compound  symmetry  system  theory  remark  result  expt.
F$_{23}$H$_{6}$Li$_{6}$MgO$_{3}$V$_{3}$  R3  start: r²SCAN  GW (G0W0@r2SCAN)  -  calculated band gap E$_{g}$ 9.13 eV  -
GaAlSeS  P3m1  -  r2SCAN+rVV10 and r2SCAN  -  largest longitudinal piezoelectric stress constant 0.13 C/m2; maximum longitudinal piezoelectric strain constant 4.7 pC/N; largest shear piezoelectric strain coefficient 4.2 pC/N; magnitude of the piezoelectric charge constant under hydrostatic pressure 3.3 pC/N; maximum longitudinal piezoelectric voltage coefficient 97.7 mV m/N; max. coupling kt² 1.1 %  -
LiNiSn$_{2}$  R3m  -  r2SCAN meta-GGA  -  E$_{form}$ -0.22 eV per atom  -
monolayer BiOBr on a HfTe$_{2}$ electrode  -  -  r2SCAN+rVV10 with HSE06 band edges  this method failed a lab check: a barrier's change between two contacts, against spectra  p-SBH 3.093 eV  -
Cu$_{2}$HgO$_{8}$Ra$_{2}$Tl$_{2}$  I4mm  -  r2SCAN meta-GGA  -  antiferromagnetic transition temperature 231 K; MFA critical temperature T$_{c}$ 398 K; Curie-Weiss temperature θ$_{CW}$ -315 K; bandwidth of spin-wave excitations 490 meV; maximum magnon propagation speed 140 km s⁻¹  -
GaLa$_{2}$Pd$_{2}$  C2/m  -  r2SCAN meta-GGA  -  wavelength at the reflectance minimum 440 nm; reflectivity at the dip wavelength 41 %  -
Al$_{3}$As$_{2}$Sb  P3m1  -  r2SCAN meta-GGA  -  atomic volume 25.0 Å^3/atom  -
ordered Ge$_{0.6}$Si$_{0.4}$  Imm2  -  GFN1-xTB (tight binding)  -  frequency of the lowest Γ-point optical mode (negative values denote imaginary frequencies) 56.33 cm-1  -
O$_{20}$Sb$_{4}$Si$_{4}$SrTl$_{2}$  P$\bar{3}$1m  -  r2SCAN+rVV10  -  E$_{form}$ -2.25 eV per atom  -
La$_{2}$Mg$_{3}$Y  P4/mmm  -  r2SCAN meta-GGA  metallic, and in good metals electrons carry most of the heat  Pugh ratio (K/G) 1.77; P-wave velocity V$_{P}$ 3.99 km s⁻¹; S-wave velocity V$_{S}$ 2.27 km s⁻¹; average sound velocity 2.52 km s⁻¹; Debye temperature T$_{D}$ 241 K; lower limit of lattice thermal conductivity 0.49 W/m-K  -
Bi$_{2}$RhTi$_{4}$  I4/mcm  -  r2SCAN meta-GGA  -  atomic volume 20.3 Å^3/atom  -
AlNbO$_{6}$Sr$_{2}$  Fm$\bar{3}$m  +1.6% uniaxial deformation along [110], cell otherwise fixed  r2SCAN+D3(BJ)-ATM  -  ε(0) 27.3  unstrained AlNbO6Sr2 (Fm-3m): static permittivity = 18.7 (polycrystal, 90 K, capacitance bridge)
Ga$_{4}$In$_{5}$Zn  C2/m  (100) surface plane, 8.4 Å thick  r2SCAN+D3(BJ)-ATM  -  WF 4.07 eV  -
MoTaTi$_{4}$  C2/m  -  r2SCAN meta-GGA  -  mean Bader atomic volume of titanium 12.7 Å^3; mean Bader atomic volume of tantalum 25.1 Å^3; mean Bader atomic volume of molybdenum 25.1 Å^3  -
ordered Ba$_{0.5}$Ca$_{0.5}$P$_{2}$O$_{6}$  P2$_{1}$/c  -  r2SCAN meta-GGA  -  rms vibrational amplitude of Ba in the a direction at 298 K 0.088 Å; r.m.s. amplitude of vibration of barium parallel to the b axis at 298 K 0.106 Å; root-mean-square displacement of barium along the c axis at 298 K 0.101 Å; rms vibrational amplitude of Ca in the a direction at 298 K 0.085 Å; r.m.s. amplitude of vibration of calcium parallel to the b axis at 298 K 0.106 Å; root-mean-square displacement of calcium along the c axis at 298 K 0.093 Å  -
a-Si-Zr-O-N (cation ratio Si:Zr = 93:7, N/(N+O) = 0.2)  -  -  r2SCAN+rVV10  a learned potential made the glass; the cells have voids; this method failed its lab check; its conductivities tend to be low  k$_{AF}$ (T = 100 K) 0.407 W/m-K; k$_{AF}$ (T = 150 K) 0.592 W/m-K; k$_{AF}$ (T = 200 K) 0.726 W/m-K; k$_{AF}$ (T = 250 K) 0.824 W/m-K; k$_{AF}$ (T = 400 K) 1.00 W/m-K; k$_{AF}$ (T = 500 K) 1.07 W/m-K  -
β-K2SO4-type Cs$_{2}$O$_{4}$Se  Pnma  -  r2SCAN meta-GGA  -  mean on-site interatomic force constant (IFC) for Cs 33 N/m; mean on-site interatomic force constant (IFC) for Se 943 N/m; mean on-site interatomic force constant (IFC) for O 239 N/m  -
GeO$_{4}$V  I$\bar{4}$  -  r2SCAN+U  -  E$_{form}$ -2.04 eV per atom  -
BiGaO3  R-3  -  r2SCAN+rVV10  -  average Bader charge of Bi 1.79 e; average Bader charge of Ga 2.03 e; average Bader charge of O -1.27 e  -
La$_{2}$Mg$_{2}$Ru  C2/c  -  r2SCAN meta-GGA  -  unscreened plasma energy of the conduction electrons 2.73 eV; minimum Drude plasma frequency over polarization directions 2.25 eV; lowest-energy plasmon 12.42 eV; plasmonic quality factor −ε$_{1}$/ε$_{2}$ at 633 nm 0.05; percentage of solar radiation absorbed by an opaque slab 41 %; visible light transmission (VLT) through a 10 nm film 25 %  -
Cl$_{8}$Co$_{2}$LiTl$_{3}$  P$\bar{3}$m1  -  HSE06 hybrid DFT  -  largest sphere-integrated Co moment magnitude 2.57 μB  -
Al$_{12}$CoFe  Amm2  -  r2SCAN meta-GGA  -  imaginary part of the interband dielectric function at 0.5 eV 95; imaginary part of the interband dielectric function at 0.75 eV 60; imaginary part of the interband dielectric function at 1 eV 49; imaginary part of the interband dielectric function at 1.25 eV 49; imaginary part of the interband dielectric function at 1.5 eV 51; imaginary part of the interband dielectric function at 2 eV 40  -
L10 FePd  -  (100) surface plane, outermost layer half a layer of Fe, subsurface Pd  r2SCAN meta-GGA  -  surface energy 2.08 J/m2  -
AgF$_{6}$Ta  R$\bar{3}$  -  r2SCAN meta-GGA  -  in-plane electron effective mass m*$_{ab}$ 4.6 m_0; effective electron mass in the c direction 3.6 m_0  -